| Crystal | Symmetry | Case | Functional | Remark | Result | measured |
|---|---|---|---|---|---|---|
| MgIn2Se2S2 | P1 | - | PBEsol | - | m_e* 0.18 mₑ | - |
| rhombohedral BaLa2HfO6 | No. 146 | - | LDA | - | theoretical band gap 3.72 eV | - |
| trigonal TiMo2Si2C5 | No. 156 | - | HSE06 | - | lowest q = 0 optical phonon frequency ν_opt (minus sign if imaginary) 40.45 cm^-1 | - |
| monoclinic PtSnSe4 | No. 12 | temperature: 600 K | r2SCAN+rVV10 | - | a-axis lattice thermal conductivity of a single 100 nm grain 0.72 W/mK; lattice thermal conductivity along the b axis within a single 100 nm grain 7.8 W/mK; single-grain lattice thermal conductivity κ_l (c axis, 100 nm grain) 6.5 W/mK | - |
| monoclinic NbWS3Te | No. 6 | neutral S vacancy (site 3 of 3), 36-atom supercell | rVV10 | - | DOS near E_F (about ±0.4 eV) 0.521 states/eV per atom | - |
| TbErW2N6 | C2/c | - | r2SCAN shifted to the HSE06 gap | - | zero-frequency electronic refractive index 2.56; optical permittivity ε_opt 6.55; n at 589 nm 2.71; long-wavelength Δn 0.119; birefringence at 589 nm 0.128; V_d 14 | - |
| triclinic Ca16Mg7WBi16 | No. 1 | - | HSE06 | - | theoretical band gap 0.64 eV | - |
| cubic Cs6O(AsO4)Br | No. 216 | - | HSE06 | - | theoretical smallest direct gap 3.26 eV; theoretical energy gap including spin-orbit interaction 3.13 eV | - |
| wurtzite-stannite Cu2CdGeS4 | Pmn21 | Br substituting for S (site 2 of 3), 1 in 16 | HSE06 | - | theoretical largest eigenvalue gap in the neighborhood of the Fermi level 0.691 eV; theoretical E_gap (HOMO-LUMO) 0.691 eV; cell spin magnetic moment 1 μ_B; maximum spin magnetic moment on a single atom 0.223 μ_B | undoped Cu2CdGeS4 (orthorhombic, Pmn21): band gap = 2.05 eV |
| trigonal CsLiNpCl6 | No. 163 | - | r2SCAN+U | - | Bader volume averaged over Cs sites 39.4 Å3; Bader volume averaged over Li sites 3.8 Å3; Bader volume averaged over Np sites 18.4 Å3; Bader volume averaged over Cl sites 34.8 Å3 | - |
| orthorhombic KNbO3 | No. 38 | +1.12% shear deformation between [001] and [100] | PBEsol | without LO-TO splitting | highest optical phonon frequency at Γ 579 cm^-1 | unstrained KNbO3 (orthorhombic perovskite, Amm2): highest zone-centre phonon = 602 cm⁻¹ (ceramic, 300 K, Raman scattering) |
| orthorhombic SmNi4Si | No. 65 | - | r2SCAN | - | ħω_p 4.4 eV; RMS Fermi speed 0.40 ×10⁶ m/s; logarithmic average phonon frequency ω_log 20 meV; α²F(ω)/ω-weighted RMS phonon energy 23 meV; λ⟨ω²⟩ 160 meV²; phonon energy at 50% of the integrated e-ph coupling strength λ 19 meV | - |
| triclinic C13H15NO3 | No. 2 | - | r2SCAN+rVV10 shifted to the HSE06 gap | - | zero-frequency electronic refractive index 1.75; optical permittivity ε_opt 3.07; n at 589 nm 1.80; long-wavelength Δn 0.373; birefringence at 589 nm 0.444; V_d 20 | - |
| orthorhombic CsMn2V2O7Cl | No. 28 | - | r2SCAN+U | - | average vibrational frequency of the cesium atoms 46 cm^-1; average vibrational frequency of the manganese atoms 170 cm^-1; average vibrational frequency of the vanadium atoms 413 cm^-1; average vibrational frequency of the oxygen atoms 420 cm^-1; average vibrational frequency of the chlorine atoms 144 cm^-1 | - |
| tetragonal Bi3O4Br | No. 123 | - | r2SCAN | - | hole eff. mass (directional harmonic avg.) 3.096 mₑ | - |
| trigonal TlYGeBr6 | No. 149 | - | r2SCAN+rVV10 | - | Bader volume averaged over Tl sites 32.8 Å3; Bader volume averaged over Y sites 14.8 Å3; Bader volume averaged over Ge sites 17.5 Å3; Bader volume averaged over Br sites 40.1 Å3 | - |
| monoclinic LaSb3S6 | No. 11 | (001) surface | r2SCAN | on (001), next to S and Sb | E_a(H2(g) dissociative adsorption, r2SCAN) 1.46 eV; transition-state energy E_TS for dissociative adsorption of H2 (r²SCAN) 1.46 eV | - |
| hexagonal Hf (10-11)/tetragonal Pb2ZrTiO6 (100) [perovskite (110)] | - | - | r2SCAN+rVV10 | - | closest atomic contact across the interface 2.05 Å; interfacial dipole energy 0.568 eV | - |
| anhydrous carnotite (KUVO6) | - | - | r2SCAN | - | energy above hull (E_hull) 0.0 meV per atom; cohesion energy 6.03 eV atom⁻¹; crystal density 4.92 g/cm³; formation enthalpy with spin-orbit coupling -2.932 eV atom⁻¹ | - |
| amorphous La48Hf44Zr8 oxide | - | - | r2SCAN+rVV10 | a learned potential made the glass; this method failed its lab check; its conductivities tend to be low | Allen-Feldman thermal conductivity at 600 K 0.868 W/mK | - |
| 1T-HfS2 | P-3m1 | electrons | PBEsol on HSE06 bands | The power factor isn't converged with the carriers' mesh of wavevectors | charge-carrier drift mobility μ at a temperature of 300 K 31 cm²/(V s); 300 K thermoelectric weighted mobility (μ_W) 98 cm²/(V s); diffusion coefficient D at 300 K 0.80 cm²/s; transport relaxation time τ at 300 K 12 fs; relative contribution of the acoustic branches to electrical resistivity (nearest 5%) 10; conductivity mass (300 K) 0.65 mₑ | - |
| Pt2In3 | P-3m1 | Mo substituting for In (6-fold site), 1 in 18 | r2SCAN | - | DOS near E_F (about ±0.4 eV) 0.292 states/eV per atom; spin polarization around the Fermi energy 11.42 %; cell spin magnetic moment 3.122 μ_B; maximum spin magnetic moment on a single atom 2.482 μ_B | - |
| Ba3Ag4Zn2 | C2/m | - | r2SCAN | metallic, and in good metals electrons carry most of the heat | bulk modulus divided by modulus of rigidity 2.98; longitudinal sound velocity 2.88 km s⁻¹; transverse speed of sound 1.38 km s⁻¹; mean sound velocity v_m 1.56 km s⁻¹; Debye temperature 150 K; minimum lattice contribution to the thermal conductivity 0.33 W/mK | - |
| monoclinic Ba2Hf3O8 | No. 12 | - | r2SCAN | - | elastic stiffness C44 54.5 GPa; elastic stiffness C55 53.1 GPa; elastic stiffness C66 20.0 GPa; elastic stiffness C15 -1.0 GPa; elastic stiffness C25 -2.0 GPa; elastic stiffness C35 -19.0 GPa | - |